Simulation summary

Q: What does PBEsol ΔSCF, scaled to measurement give for Sr$_{3}$Lu$_{2}$Si$_{3}$O$_{12}$ (Ia$\bar{3}$d) (site: Sr)?
A: The estimated E$_{abs}$ (Ce³⁺, lowest 4f→5d) is 2.57 eV.

Task: estimate the DFT-HSE06 result for ZnAsP (I212121).
Answer: computed band-gap energy 1.2 eV

Q: What does BEEF-vdW give for Cr$_{2}$TiNbHf$_{2}$N$_{6}$ (C2)?
A: The mean density of states in a window of roughly ±0.4 eV centred on E$_{F}$ is 0.424 states/eV per atom, the spin polarization near E$_{F}$ is 3.10 % and the largest atomic spin magnetic moment is 2.473 Bohr magnetons.

Task: estimate the SCAN result for LaYO$_{3}$ (P$\bar{3}$m1).
Answer: computed band-gap energy 4.4 eV

Task: estimate the r2SCAN+rVV10 result for amorphous silicon germanium oxide (Ge/(Si+Ge) = 0.44) (remark: a learned potential made the glass; the cells have voids).
Answer: specific heat capacity in the harmonic approximation at 100 K 0.240 J/g·K, specific heat capacity in the harmonic approximation at 150 K 0.358 J/g·K, specific heat capacity in the harmonic approximation at 200 K 0.453 J/g·K, specific heat capacity in the harmonic approximation at 250 K 0.533 J/g·K, specific heat capacity in the harmonic approximation at 300 K 0.598 J/g·K and specific heat capacity in the harmonic approximation at 400 K 0.696 J/g·K

Q: What does DFT-r2SCAN give for a (010)-oriented Hf$_{2}$TaAl surface (Cmcm)?
A: The vacuum work function is 4.7 eV.

Q: What does DFT-r2SCAN give for TiPtGa$_{2}$ (P4/mmm)?
A: The wavelength of the dip in R(λ) is 390 nm and the reflectivity at the dip wavelength is 42 %.

Q: What does DFT-r2SCAN give for BaCa$_{2}$Ga$_{2}$ (I4/mmm)?
A: The density of states at the Fermi level is 0.85 per eV per atom.

Q: What does WC give for ZnGeN$_{2}$ (I$\bar{4}$2d)?
A: The m$_{e}$* is 0.17 m_0.

Task: estimate the r2SCAN+SOC result for Ca$_{2}$Mn$_{2}$C$_{2}$N (C2/m).
Answer: Mn orbital moment for magnetization along [0.60 0 1] -0.003 Bohr magnetons

Task: estimate the r2SCAN+rVV10 result for a rock-salt lithium hydride (100)/monoclinic Bi$_{2}$In$_{4}$S$_{9}$(100) stack.
Answer: work of separation 0.143 J/m^2, closest atomic contact across the interface 2.63 Å and interface dipole Δ -0.420 eV

Task: estimate the DFT-r2SCAN result for Y$_{3}$Co$_{4}$ (Immm).
Answer: largest magnetic moment from the spin density integrated over an atomic sphere 1.54 Bohr magnetons

Q: What does r2SCAN+U give for MgTi$_{2}$(PO$_{4}$)$_{3}$ (R$\bar{3}$c)?
A: The Pugh's ratio B/G is 2.08, the longitudinal wave speed c$_{L}$ is 8.52 km s⁻¹, the S-wave velocity V$_{S}$ is 4.61 km s⁻¹, the average acoustic velocity is 5.14 km s⁻¹, the Debye characteristic temperature is 666 K and the theoretical minimum κ$_{L}$ is 1.9 W/m·K.

Q: What does r2SCAN+rVV10 give for P63/mmc Ti3SiC2(0001) on Fm-3m MgO(100), fit 2?
A: The closest atomic contact across the interface is 2.09 Å and the interface dipole Δ is 3.05 eV.

Task: estimate the DFT-r2SCAN result for RhGaGe$_{2}$ (Cmcm).
Answer: G-modulus 55.7 GPa, elastic modulus (E) 145 GPa, lateral contraction ratio ν 0.30, calculated density 8.01 g/cm^3, bulk modulus 121 GPa and universal anisotropy factor A$_{U}$ 0.41

Task: estimate the SevenNet-l3i5 (machine-learned potential) result for EuCuSCl (P4/nmm) (remark: without LO-TO splitting).
Answer: maximum zone-center phonon frequency (no LO-TO splitting) 270 cm^-1